First-principles data

crystal; symmetry; case; functional; result; observed
Ba2AuAs; Fm-3m; -; HSE06; calculated minimum direct band gap 1.260 eV; -
orthorhombic C8O4Se2; Pnnm; at p = 2 GPa; HSE06+D3; calculated minimum direct band gap 1.983 eV; -
rhombohedral caesium hexachloroantimonate (CsSbCl6); R-3; -1.2% equibiaxial strain in (0001); RS-DDH; calculated minimum direct band gap 4.890 eV; -
monoclinic Ca2HfSnO6; C2/m; -; HLE17; calculated minimum direct band gap 4.368 eV; -
orthorhombic AuSbS2; Pnma; -; HSE06+D3; "calculated minimum direct band gap 1.418 eV; median of the optical transition energies 4.295 eV"; -
monoclinic ordered ZrS1.5Se0.5; Pm; -; DD-PBE0; calculated minimum direct band gap 1.531 eV; -
MgZnHg4Se4Te2; Cm; at 8 GPa; r2SCAN; calculated minimum direct band gap 0.984 eV; -
δ-gallium monoselenide; P63mc; uniaxial strain ∥ [1-100]: +2.4%; HSE06+D3; "calculated minimum direct band gap 1.660 eV; strain energy Es 3.214 meV per atom; uniaxial stress σ (positive in tension) 2.138 GPa"; GaSe (P63mc): band gap 2.3 eV (film, 3 layers, 77 K, scanning tunnelling spectroscopy)
hexagonal selenium(VI) oxide (SeO3); P6322; -; HSE06; calculated minimum direct band gap 0.312 eV; -
monoclinic Sr2CaI6; C2/m; -; HSE06+D3; calculated minimum direct band gap 4.892 eV; -
Ga3N2P; C2; -; HSE06; calculated minimum direct band gap 1.961 eV; -
NaGaP; C2/m; -; HSE06; calculated minimum direct band gap 1.496 eV; -